Computed values

Task: estimate the r2SCAN meta-GGA result for monoclinic Sr4Nb5O15 (C2/m).
Answer: DOS at E_F 0.21 per eV per atom

Task: estimate the r²SCAN+U result for orthorhombic TlCa3Fe2O8 (Pmm2).
Answer: minimum Fe–O interatomic distance 1.87 Å, minimum Tl–O interatomic distance 2.07 Å and minimum Ca–O interatomic distance 2.45 Å

Q: What does CHGNet 0.3.0 (machine-learned potential) give for hexagonal Mo2GaC (P-6m2) (+0.75% shear strain between [1-100] and [11-20])?
A: The E(ε) − E(0) is 0.013 meV atom⁻¹ and the tangential stress is 0.147 GPa.

Q: What does r²SCAN+rVV10 shifted to the HSE06 gap give for triclinic C14H11CdClN4S (P-1)?
A: The calculated absorption edge offset above E_g is 0.05 eV, the photon energy at which the direct absorption coefficient reaches 10 μm⁻¹ is 3.04 eV, the direct absorption coefficient at 589 nm is 0.00 per μm and the photovoltaic efficiency limit of a 0.5 μm film from direct optical transitions is 4.3 %.

Q: What does r²SCAN+rVV10 give for triclinic Sr16Ge3As2Te7 (P1)?
A: The E_f is -1.45 eV atom⁻¹.

Q: What does r2SCAN meta-GGA give for monoclinic MgPtAu4Sc2O8 (C2/m)?
A: The density ρ is 9.56 g/cm³, the energy above the lowest-energy combination of other phases is 22 meV atom⁻¹ and the cohesive energy per atom is 4.98 eV atom⁻¹.

Q: What does r²SCAN+rVV10 give for tetragonal Sr5Bi2O2 (P4/mmm)?
A: The F_vib(50 K) is 26 meV atom⁻¹, the F_vib(100 K) is 20 meV atom⁻¹, the F_vib(200 K) is -5 meV atom⁻¹, the F_vib(298 K) is -41 meV atom⁻¹, the F_vib(600 K) is -194 meV atom⁻¹ and the F_vib(1000 K) is -456 meV atom⁻¹.

Task: estimate the r²SCAN with HSE06 band edges result for silicon incorporated on the boron sublattice in monoclinic ordered CuBSe0.5S1.5 (C2) (in the growth that favours it most).
Answer: formation energy with the Fermi level at midgap 1.76 eV

Task: estimate the r2SCAN meta-GGA result for tetragonal HfRuIr2 (P4/mmm).
Answer: absorption cross section per unit volume of a small sphere in water from 400 to 700 nm 14 μm²/μm³ and absorption cross section per unit volume of a small sphere in water from 700 to 1350 nm 4.0 μm²/μm³

Task: estimate the r2SCAN meta-GGA result for Cu6ZnGa2 (C2/m).
Answer: shear modulus G 39.2 GPa, elastic modulus 108 GPa, lateral contraction ratio ν 0.37, density ρ 8.76 g/cm³, incompressibility K 142 GPa and universal elastic anisotropy index 7.1

Task: estimate the r2SCAN meta-GGA result for monoclinic ZrAu3Zn (C2/m).
Answer: absorption cross section per unit volume of a small sphere in water from 400 to 700 nm 14 μm²/μm³ and absorption cross section per unit volume of a small sphere in water from 700 to 1350 nm 4.8 μm²/μm³

Task: estimate the r2SCAN meta-GGA result for beta-Sm(BH4)3.
Answer: E_f -0.33 eV atom⁻¹

Q: What does r2SCAN meta-GGA give for Dy4UC4 (C2/m)?
A: The density ρ is 9.59 g/cm³, the energy above the lowest-energy combination of other phases is 11 meV atom⁻¹ and the DOS(E_F) is 0.37 per eV per atom.

Task: estimate the r²SCAN with HSE06 band edges result for Sn on Sb's site in Sb2O3 (Pccn) (in the growth that favours it most).
Answer: defect formation energy ΔH_D,q (q = 0, E_F = E_V) 1.49 eV and defect formation energy ΔH_D,q (q = -1, E_F = E_V) 2.49 eV

Task: estimate the r2SCAN meta-GGA result for tetragonal Cu2TiSb (P4/mmm).
Answer: DOS at E_F with SOC 0.42 per eV per atom

Task: estimate the r²SCAN+rVV10 with HSE06 band edges result for a missing indium atom in orthorhombic InAsS3 (Pnma) (in the growth that favours it most) (remark: further charges may be stable).
Answer: formation energy with the Fermi level at midgap 1.21 eV

Q: What does HSE06+D3(BJ) give for AlB2N2P (P3m1)?
A: The C33 is 48.10 GPa, the C44 is 3.43 GPa and the Poisson's ratio from the Hill-averaged bulk and shear moduli is 0.268.

Task: estimate the r2SCAN meta-GGA result for Ca substituting for Sc in ScAlO3 perovskite (Pnma) (1 in 8) (remark: doubtful: the moment doesn't fit the electron count, so bands are partly filled on this k-mesh).
Answer: total spin moment per cell 0.585 μB and maximum site-projected spin moment 0.082 μB

Q: What does HSE06 hybrid DFT give for rhombohedral Zn2ScSbO6 (R3)?
A: The magnetization M is 0.00 μB per atom.

Q: What does r2SCAN meta-GGA give for tetragonal Ni5GeSb (P4/mmm)?
A: The L* value is 82, the CIE a* is 1, the CIE 1976 b* coordinate is 10 and the chroma C* is 11.

Task: estimate the r²SCAN+rVV10 result for Pmn21 Cu2MgSiS4(010) on I-42m Zr3GeO8(103).
Answer: ideal work of separation (W_sep) 0.654 J/m^2, shortest interatomic distance across the interface 1.98 Å and interface dipole potential step ΔV 1.05 eV

Q: What does r²SCAN+rVV10 give for Ba6GaSb2 (P-62m)?
A: The d ln μ/d ln V of the magnetic moment μ is 3.27 and the incompressibility K is 22.6 GPa.

Q: What does r²SCAN+rVV10 give for monoclinic Ba5Ti4O11(O2)2 (C2/m)?
A: The E_f is -3.13 eV atom⁻¹.

Task: estimate the MACE-MPA-0 (machine-learned potential) result for tetragonal TiVSi (P4/nmm) (remark: without LO-TO splitting).
Answer: maximum zone-center phonon frequency (no LO-TO splitting) 375 cm⁻¹

Q: What does HSE06 hybrid DFT give for orthorhombic AgMoO2(AsO4) (P212121)?
A: The calculated direct band gap is 3.39 eV, the calculated E_g^SOC is 3.26 eV and the calculated lowest direct bandgap including spin-orbit interaction is 3.29 eV.

Task: estimate the r2SCAN meta-GGA result for tetragonal Pu4LaCo3 (I4/mcm) (remark: doubtful).
Answer: cell volume per atom 21.6 Å3/atom

Q: What does r2SCAN meta-GGA give for KSr2NbO5 (Immm)?
A: The energy above the ground-state hull is 15 meV atom⁻¹, the cohesive energy per atom is 5.69 eV atom⁻¹ and the density ρ is 4.51 g/cm³.

Q: What does r²SCAN+D3(BJ) give for triclinic C2H7N3O2 (P-1) (at 1 GPa)?
A: The conduction-band effective mass is 3.00 m₀.

Q: What does r²SCAN+rVV10 give for triclinic C15H13ClN4O (P-1)?
A: The E_f is -0.05 eV atom⁻¹.

Q: What does r²SCAN+rVV10 with HSE06 band edges give for interstitial Te in Ge3TeSe2 (P3m1) (in the growth that favours it most)?
A: The defect formation energy ΔH_D,q (q = -1, E_F = E_V) is 3.60 eV.

Measurements on RbBe2F5 (P1) find a volume of 14.31 Å³/atom (diffraction).
Task: estimate the r2SCAN meta-GGA result for RbBe2F5 (C2).
Answer: cell volume per atom 14.0 Å3/atom

Q: What does r²SCAN and r²SCAN+rVV10 give for monoclinic C8H4O4Sn (C2) (remark: signs depend on the cell's orientation)?
A: The linear electrooptic coefficient r61 (ionic term) is 2.61 pm/V, the linear electrooptic coefficient r41 (ionic term) is -1.42 pm/V, the linear electrooptic coefficient r12 (ionic term) is 0.70 pm/V, the linear electrooptic coefficient r52 (ionic term) is -0.76 pm/V, the linear electrooptic coefficient r32 (ionic term) is 0.30 pm/V and the linear electrooptic coefficient r43 (ionic term) is 0.45 pm/V.